optB86b-vdW gives Br6HgPb2 (P-31m, #162) a calculated band gap of 1.72 eV.
As measured, As2Ca2Cd (Cmc21) has a band gap of 1.0 eV (UV/vis absorption). HSE06 predicts that As2Ca2Cd (Cmc21, #36) has a calculated band gap of 1.58 eV.
HSE06 predicts that Ba2F6Sr (Immm, #71) has a calculated band gap of 8.71 eV.
In the lab, KLaS2 (R-3m) shows an optical gap of 3.82 eV (at room temperature, from the photoluminescence excitation spectrum, on a lightly Eu-doped single crystal). PBEsol gives KLaS2 (R-3m, #166) (+1.5% isotropic strain within the (0001) plane) a calculated band gap of 2.61 eV.
GW (G0W0@r²SCAN) predicts that ScPS4 (P4/nbm) has a calculated band gap of 2.46 eV.
Measurements on Ge3La5 (P63/mcm) find a band gap of 0 eV (metallic, no gap). r2SCAN gives Ge3La5 (P63/mcm, #193) a calculated band gap of 0.00 eV.
HSE06 predicts that CuPZn (P63mc, #186) has a calculated band gap of 0.00 eV.
When O2Si (P3221) is measured, the optical gap is 8.5 eV (the onset of absorption, not the exciton's peak, at 80 K, by optical absorption, on a single crystal). HSE06@PBE gives α-quartz O2Si (+0.5% isotropic strain within the (0001) plane) a calculated band gap of 7.64 eV.
r2SCAN predicts that rock-salt HfC (Fm-3m) has a calculated band gap of 0.00 eV.
RPBE predicts that In2Li3 (R-3m, #166) has a calculated band gap of 0.00 eV.
Experimentally, BaS3 (P-421m) has a band gap of 2.51 eV (nanostructure, diffuse reflectance). HSE06 gives BaS3 (P-421m, #113) a calculated band gap of 2.42 eV.
Measurements on unstrained GeLiPd2 (Fm-3m) find a band gap of 0 eV (a metal, no gap). LDA predicts that full-Heusler GeLiPd2 (-3% uniaxial deformation along [001]) has a calculated band gap of 0.00 eV.
As measured, Ti3O5 (C2/m) has a band gap of 0.3 eV (single crystal, 295 K, onset of optical conductivity from polarized reflectivity). r²SCAN+U predicts that Ti3O5 (Cmc21) has a calculated band gap of 0.59 eV.
r2SCAN predicts that a (100) film of MnP (about 10 Å thick, with B for the outermost P) has a calculated band gap of 0.00 eV.
HSE06 gives Cu2O7Ti3 (P-1, #2) a calculated band gap of 1.83 eV.
r2SCAN gives LaPt2B (P6222) (no spin) a calculated band gap of 0.00 eV.
HSE06 predicts that P2Rb2S6 (Immm, #71) has a calculated band gap of 2.94 eV.
PBEsol+U predicts that BaCaHf2O6 (Fm-3m) (on the lattice of BaCaTi2O6) has a calculated band gap of 3.61 eV.
HSE06 predicts that Ag4P2S7 (C2/c) has a calculated band gap of 2.86 eV.
Experiment gives SrIr2 (Fd-3m) a band gap of 0 eV (a metal, no gap). r2SCAN predicts that SrIr2 (P63/mmc) has a calculated band gap of 0.00 eV.
Experimentally, Ga2MnSe4 (I-4) has a band gap of 2.67 eV (defective chalcopyrite, single crystal, 0 K, temperature-dependent optical absorption). r²SCAN+rVV10 predicts that Ga2MnSe4 (I-4, #82) has a calculated band gap of 2.08 eV.
Measurements on Li2O2 (P63/mmc) find an optical gap of 3.0 eV (powder, 295 K, UV/Vis diffuse reflectance). HSE06 gives hexagonal Li2O2 (P63/mmc) a calculated band gap of 4.28 eV.
PBE gives MoN2Ti (P-6m2, #187) a calculated band gap of 0.00 eV.
r²SCAN+U gives CsCrF6 (R-3) a calculated band gap of 0.86 eV.